DFT results

Ba2TaMoO6 (space group Fm-3m) / r2SCAN+U / bulk/shear modulus ratio 1.71 / longitudinal elastic wave velocity (v_l) 6.25 km s⁻¹ / transverse elastic wave velocity v_t 3.58 km s⁻¹ / average sound velocity 3.98 km s⁻¹ / Debye characteristic temperature 493 K / amorphous limit of the lattice thermal conductivity 1.3 W m-1 K-1
titanium nickel oxide (Ti3NiO) (space group Cmcm, no. 63) / DFT (r2SCAN) / crystal density 5.75 g/cm3 / E_hull (compound itself excluded from the hull) 19 meV per atom / energy of cohesion 5.67 eV/atom / electronic DOS g(E_F) 0.72 per eV per atom
CmFeC2 (space group Amm2) / DFT (r2SCAN) / minimum C–C interatomic distance 1.41 Å / closest Fe–C contact distance 1.93 Å / Cm–C nearest-neighbor distance 2.66 Å
monoclinic titanium trisulfide (10-1) covered by rhombohedral cadmium chloride (0001) / r2SCAN+rVV10 / separation work 0.227 J/m2 / minimum distance across the interface d_min 3.36 Å / interfacial dipole shift -0.0716 eV
Sr-Ag-Zn compound Sr3AgZn (space group P21/m, no. 11), (001) slab / DFT (r2SCAN) / vacuum work function 2.59 eV
potassium yttrium oxide (KYO2) (space group P63/mmc, no. 194) / DFT (r2SCAN) / energy above the hull (EAH) 0.0 meV per atom / energy of cohesion 5.67 eV/atom / crystal density 4.15 g/cm3
Li4OBr2 (space group I4/mmm, no. 139), uniaxial [110] strain of +2.25% / DFT (r2SCAN) / volume 15.2 Å^3/atom
barium strontium oxide (BaSr5O6) (space group C2/m, no. 12), (111) slab, Sr2O2 termination above BaSrO2, from the bulk band edges / hybrid DFT (HSE06) / conduction band minimum below the vacuum level -0.10 eV
cesium silver protactinium telluride (CsAgPaTe4) (space group P21/m, no. 11) / r2SCAN+rVV10 / heat of formation -0.83 eV/atom
Sr-Cu-Al compound Sr2CuAl (space group R3m, no. 160) / r2SCAN+rVV10 / closest Cu–Al contact distance 2.54 Å / closest Sr–Cu contact distance 3.29 Å / closest Sr–Al contact distance 3.30 Å
scandium hafnium titanium nitride (ScHfTi2N4) (space group P2/m, no. 10) / HSEsol / calculated E_gap 0.00 eV
Ca3SiP4 (space group Pnma, no. 62) / r2SCAN with spin–orbit coupling / valence-band spin splitting Δ_v 0.00 meV / spin-splitting parameter α of the valence band 0.00 eV Å / conduction-band spin splitting 0.00 meV / spin-splitting coefficient α for conduction electrons 0.00 eV Å
BP (space group P63mc, no. 186) / hybrid DFT (HSE06) / calculated E_gap 2.08 eV; vs experimental value: BP (F-43m): band gap 2.0 eV (300 K)
hafnium germanide (Hf5Ge3) (space group P63/mcm, no. 193) / DFT (r2SCAN) / electron-phonon coupling strength 0.28 / share of the total EPC constant due to the three lowest-frequency phonon branches 8 % / superconducting transition temperature 0.00 K / superconducting critical temperature T_c (anisotropic calculation) 0.00 K / Sommerfeld constant γ including the electron-phonon factor (1 + λ) 8.4 mJ/(K² mol of formula units) / D(E_F) including both spins 0.35 per eV per atom
zirconium iron germanide (ZrFe6Ge6) (space group P6/mmm, no. 191) / DFT (r2SCAN) / bulk modulus B 144 GPa
bismuth zinc oxide (BiZnO3) (space group R3, no. 146) / hybrid DFT (HSE06) / calculated E_gap 2.17 eV
famatinite Cu3SbS4 (space group I-42m) / DFT (r2SCAN) / volume 19.4 Å^3/atom; vs experimental value: volume 19.55 Å³/atom (diffraction)
Mg-Pt-In compound Mg2PtIn8 (space group P4/mmm, no. 123) / DFT (r2SCAN) / interband ε_2 at 0.5 eV 187 / interband ε_2 at 0.75 eV 99 / interband ε_2 at 1 eV 63 / interband ε_2 at 1.25 eV 49 / interband ε_2 at 1.5 eV 44 / interband ε_2 at 2 eV 22
La2Zn2Sn (space group P4/mbm), 119Sn Mössbauer spectrum / DFT (r2SCAN) / isomer shift (IS) at the Sn site relative to CaSnO3 or SnO2 1.78 mm/s / Mössbauer quadrupole splitting of tin 0.87 mm/s / V_zz at the Sn nucleus -10.5 ×10²¹ V/m² / asymmetry parameter η of the Sn EFG tensor 0.00
BaLaMnTe4 (space group P21/m) / r2SCAN+rVV10 / m_h* along b 0.045 m0 / hole effective mass at 13° from the normal to the bc plane 8.9 m0 / effective mass of holes at 13° to the c-axis 50 m0
Co2Pd (space group I4/mmm) / DFT (r2SCAN) / mean Co Bader volume 11.0 Å^3 / mean Pd Bader volume 15.0 Å^3
WSeCl4 (space group P-1, no. 2) / PET-OMAD-S+D3(BJ) (machine-learned potential) / minimum optical phonon frequency ω_min at the Γ point (imaginary modes negative) 45.80 cm-1
lanthanum iridium palladium antimonide (La2IrPd3Sb4) (space group P-4m2, no. 115), 193Ir Mössbauer spectroscopy / DFT (r2SCAN) / Ir Mössbauer shift δ (w.r.t. Ir metal) -0.88 mm/s
Sr2AuP (space group R-3m) / WC (remark: doubtful: it relaxed to a cell whose proportions differ from the given one's by over 8%) / minimum optical phonon frequency ω_min at the Γ point (imaginary modes negative) 76.96 cm-1